Calculated properties

When hexagonal Ti3Rh3Ga2Si (space group P-62m, hexagonal) is calculated with r2SCAN meta-GGA, the volume is 14.7 Å³/atom.
Experiment gives ScOF (P21/c) a volume of 11.46 Å³/atom (diffraction). We ran r2SCAN meta-GGA on monoclinic ScOF (space group P2_1/m, monoclinic) and found that its volume is 11.4 Å³/atom.
In experiments on LiBeP (P4/nmm), the volume is 13.15 Å³/atom (diffraction). We ran r2SCAN+rVV10 on tetragonal LiBeP (space group P4/nmm, tetragonal) and found that its volume is 13.0 Å³/atom.
When cubic NaZnN (space group F-43m, cubic) is calculated with DFT (PBEsol), the volume is 12.2 Å³/atom.
We ran r2SCAN meta-GGA on Zr3Nb2GaSi3 (space group P63/mcm) and found that its volume is 17.3 Å³/atom.
Experiment gives Ag2F (P-3m1) a volume of 14.56 Å³/atom (diffraction). When silver subfluoride (Ag2F) (space group P-3m1) is calculated with DFT (PBEsol), the volume is 14.4 Å³/atom.
We ran r2SCAN+rVV10 on rhombohedral Ra2MgMoO6 (space group R-3m, rhombohedral) and found that its volume is 14.2 Å³/atom.
We ran r2SCAN+rVV10 on chalcopyrite CdGeAs2 and found that its volume is 24.9 Å³/atom.
When zinc-blende BeSe (uniaxial strain ∥ [110]: -1.2%) is calculated with DFT (PBE), the volume is 17.2 Å³/atom.
We ran PET-OMat-S (machine-learned potential) on W3Nb (space group Pm-3m) and found that its volume is 17.1 Å³/atom.
We ran DFT (PBE) on tetragonal ZrTaOs2Ir4 (space group I4/mmm, tetragonal) and found that its volume is 15.4 Å³/atom.
When tetragonal Mn3GaAs (space group P4/nmm, tetragonal) is calculated with r2SCAN meta-GGA, the volume is 15.1 Å³/atom.
We ran r2SCAN meta-GGA on ZnAu2O4 (space group P21/c) and found that its volume is 12.3 Å³/atom.
When tetragonal TlBiO2 (space group I-4m2, tetragonal) is calculated with DFT (PBEsol), the volume is 20.5 Å³/atom.
When LiCoVO4 (space group Imma) is calculated with r2SCAN+U, the volume is 10.1 Å³/atom.
We ran r2SCAN meta-GGA on trigonal Ba2MgF6 (space group P-3m1, trigonal) and found that its volume is 14.3 Å³/atom.
When orthorhombic LiBaCl3 (space group Ama2, orthorhombic) is calculated with r2SCAN meta-GGA, the volume is 25.6 Å³/atom.
We ran PET-MAD-S 1.6 (machine-learned potential) on monoclinic Ge5C3 (space group Cm, monoclinic) and found that its volume is 14.5 Å³/atom.
We ran r2SCAN meta-GGA on tetragonal Cu2GaAlS4 (space group P-4m2, tetragonal) and found that its volume is 18.4 Å³/atom.
Experimentally, CuBr (F-43m) has a volume of 23.03 Å³/atom (diffraction). When trigonal CuBr (space group P3_121, trigonal) is calculated with rev-vdW-DF2, the volume is 22.2 Å³/atom.
In the lab, MgAgAs (F-43m) shows a volume of 20.25 Å³/atom (diffraction). We ran r2SCAN meta-GGA on MgAgAs (space group F-43m) and found that its volume is 20.7 Å³/atom.
We ran r2SCAN+rVV10 on TlC2N3 (space group Imm2) and found that its volume is 17.2 Å³/atom.
As measured, Y2C (R-3m) has a volume of 22.71 Å³/atom (diffraction). When Y2C electride (space group R-3m) is calculated with DFT (PBE), the volume is 23.0 Å³/atom.
We ran PET-MAD-S 1.6 (machine-learned potential) on SiIn (space group Fm-3m) and found that its volume is 22.0 Å³/atom.